Calculated properties

| Crystal | Symmetry | Case | Method | Remark | Result | lab value |
|---|---|---|---|---|---|---|
| wurtzite-derived Mg₂SbN₃ | Cmc2₁ | vacancy on the antimony sublattice (V_Sb) | r2SCAN with HSE06 band edges | - | zero-phonon line (ZPL) for electron capture at q = +2 1.87 eV; Franck-Condon shift d_FC for capture of an electron by a center of charge +2 0.62 eV; mean phonon energy ħω for electron capture at q = +2 52 meV; lower bound on the Huang–Rhys factor S for electron capture in charge state +2 12.0; classical electron capture barrier ΔE_b (initial charge +2) 0.62 eV; free-to-bound emission peak (radiative electron capture, initial q = +2) 1.24 eV | - |
| hexagonal molybdenum monophosphide (MoP) | P6₃/mmc | - | hybrid DFT (HSE06) | - | calculated band-gap energy 0.00 eV | MoP (P-6m2): band gap = 0 eV (a metal, no gap) |
| tetragonal Pd₂In₂Bi | P4/mbm | - | DFT (r2SCAN) | - | formation energy from the elements -0.33 eV per atom | - |
| triclinic C₁₆H₉ClO₄ | P1̄ | - | r2SCAN+rVV10 | - | minimum C–H interatomic distance 1.08 Å; minimum C–O interatomic distance 1.21 Å; closest C–C contact distance 1.35 Å; minimum C–Cl interatomic distance 1.73 Å | - |
| monoclinic silver metaborate (AgBO₂) | C2/c | n-type conduction | r2SCAN+SOC | - | maximum PF/τ at 300 K 4.4 ×10¹⁰ W/(m K² s); maximum PF/τ at 600 K 12 ×10¹⁰ W/(m K² s); maximum PF/τ at 900 K 22 ×10¹⁰ W/(m K² s) | - |
| hexagonal BaZnSi | P6̄m2 | - | DFT (r2SCAN) | - | L* value 65; a* coordinate in CIELAB color space 9; b* value -6; CIELAB chroma 11 | - |
| tetragonal VWPt₁₄ | P4/mmm | - | DFT (r2SCAN) | - | N(E_F) 0.95 per eV per atom | - |
| Wadsley–Roth Nb₉O₂₁(PO₄) | I4̄ | (120)-oriented surface, O termination above O, O, O and O | DFT (r2SCAN) | - | γ_surf 1.20 J/m² | - |
| orthorhombic ErMnGe | Pnma | - | DFT (r2SCAN) | - | B_0 86 GPa | - |
| Sr2GaTaO6 | I4/m | - | hybrid DFT (HSE06) | - | calculated min. direct gap 5.69 eV; calculated band gap including spin-orbit coupling 5.59 eV; calculated SOC-corrected minimum direct gap 5.59 eV | - |
| AgMnSnSe4 | Imma | - | DFT (r2SCAN) | - | ρ 5.83 g/cm3 | - |
| orthorhombic CaMg₂CrN₄ | Pmn2₁ | n-type conduction | r2SCAN+SOC | - | Seebeck coefficient at 900 K and a carrier concentration of 1e+18 cm⁻³ -823 uV/K; Seebeck coefficient at 900 K and a carrier concentration of 1e+19 cm⁻³ -624 uV/K; Seebeck coefficient at 900 K and a carrier concentration of 1e+20 cm⁻³ -426 uV/K; Seebeck coefficient at 900 K and a carrier concentration of 1e+21 cm⁻³ -228 uV/K | - |
| orthorhombic La₂CuZnSi₂ | Amm2 | - | SevenNet-l3i5 (machine-learned potential) | - | V/N 22.2 Å³/atom | - |
| orthorhombic Ba₂YGaTe₅ | Cmc2₁ | geometry: r2SCAN-rVV10 | G0W0@r2SCAN, plus r2SCAN's shift by spin-orbit coupling | - | calculated band-gap energy 1.26 eV | band gap = 1.08 eV (powder, diffuse reflectance) |
| tetragonal Hf₂WIn | P4/mmm | - | DFT-PBEsol | - | resistivity ρ at 300 K 27.6 μΩ-cm | - |
| cubic Mo₆PtGa | Pm3̄ | - | r2SCAN+SOC | - | V/N 15.3 Å³/atom | - |
| rhombohedral MgAl₂Te₄ | R3̄m | - | r2SCAN+rVV10 | - | electron band mass 0.34 m_0 | - |
| Pd2Si | P-62m | - | r2SCAN+D4 | - | formation energy from the elements -0.71 eV per atom | formation enthalpy = -240 kJ/mol (298 K) |
| trigonal RbBiOsO₆ | P312 | - | hybrid DFT (HSE06) | - | calculated band-gap energy 1.21 eV | - |
| Y3AsP2 | P-3m1 | - | DFT (r2SCAN) | - | yttrium 4d occupation number per atom 1.9; arsenic 4s occupation number per atom 1.5; occupied As 4s band center relative to the Fermi level -10.23 eV; arsenic 4p occupation number per atom 4.0; occupied As 4p band center relative to the Fermi level -2.10 eV; phosphorus 3p occupation number per atom 4.0 | - |
| Ag2Ga2SeS3 | C2 | - | DFT (r2SCAN) | - | maximum squared thickness-shear coupling factor 5.0 %; largest thin-film piezoelectric coefficient e_31,f 0.39 C m⁻²; max. energy harvesting FoM 1.8 GPa | - |
| La2RuSe | R-3m | - | MACE-MPA-0 (machine-learned potential) | - | minimum optical phonon frequency ω_min at the Γ point (imaginary modes negative) -46.53 cm⁻¹ | - |
| tetragonal SrIr₂SiAs | I4mm | - | DFT (r2SCAN) | - | average atomic basin volume of strontium from Bader analysis 17.1 Å³; average atomic basin volume of iridium from Bader analysis 21.6 Å³; average atomic basin volume of silicon from Bader analysis 12.8 Å³; average atomic basin volume of arsenic from Bader analysis 19.5 Å³ | - |
| monoclinic PrCuS₂ | P2₁/c | - | r2SCAN shifted to the HSE06 gap | 4f levels left out | calculated energy difference ΔE (absorption onset minus band gap) 0.07 eV; direct-transition absorption onset at α = 10 × 10⁴ cm⁻¹ 2.78 eV; direct absorption coefficient at 589 nm 0.87 per μm; limiting efficiency of a 0.5-micrometre-thick solar cell based on the direct absorption spectrum 19.5 % | - |
| monoclinic BiGa₂AlO₆ | C2/c | - | r2SCAN shifted to the HSE06 gap | - | direct-transition absorption onset at α = 1 × 10⁴ cm⁻¹ 4.82 eV; calculated energy difference ΔE (absorption onset minus band gap) 0.58 eV; direct-transition absorption onset at α = 10 × 10⁴ cm⁻¹ 5.02 eV; direct absorption coefficient at 589 nm 0.00 per μm; limiting efficiency of a 0.5-micrometre-thick solar cell based on the direct absorption spectrum 0.0 % | - |
| WSi2N4 | R3m | - | DFT (r2SCAN) | - | energy above the convex hull of competing phases 28 meV atom⁻¹; cohesive energy 6.28 eV per atom | - |
| LaScO₃(100) covered by Cu₃TaSe₄(110) | - | - | r2SCAN+rVV10 with HSE06 band edges | - | valence band discontinuity ΔE_v (positive if higher in the film) 1.85 eV; conduction band discontinuity ΔE_c (positive if higher in the film) -1.59 eV | - |
| Li2TlAsS4 | I-42m | (100) surface, 9.9 Å film | r2SCAN+SOC | doubtful: it includes the strain energy of another functional's geometry | γ_surf 0.30 J/m² | - |
| trigonal Rb₄Hf₅O₁₂ | P3̄m1 | - | r2SCAN shifted to the HSE06 gap | - | direct-transition absorption onset at α = 1 × 10⁴ cm⁻¹ 5.54 eV; calculated energy difference ΔE (absorption onset minus band gap) 0.32 eV; direct-transition absorption onset at α = 10 × 10⁴ cm⁻¹ 6.15 eV; direct absorption coefficient at 589 nm 0.00 per μm; limiting efficiency of a 0.5-micrometre-thick solar cell based on the direct absorption spectrum 0.0 % | - |
| tetragonal CaTiAs | P4/nmm | - | DFT (r2SCAN) | - | B_0 68 GPa | - |
| tetragonal BaSr₂Fe₂O₆ | I4/mmm | - | r2SCAN+U | - | V/N 14.6 Å³/atom | - |
| rhombohedral CaYIr₃Ga | R3m | - | DFT (r2SCAN) | - | formation energy from the elements -0.75 eV per atom | - |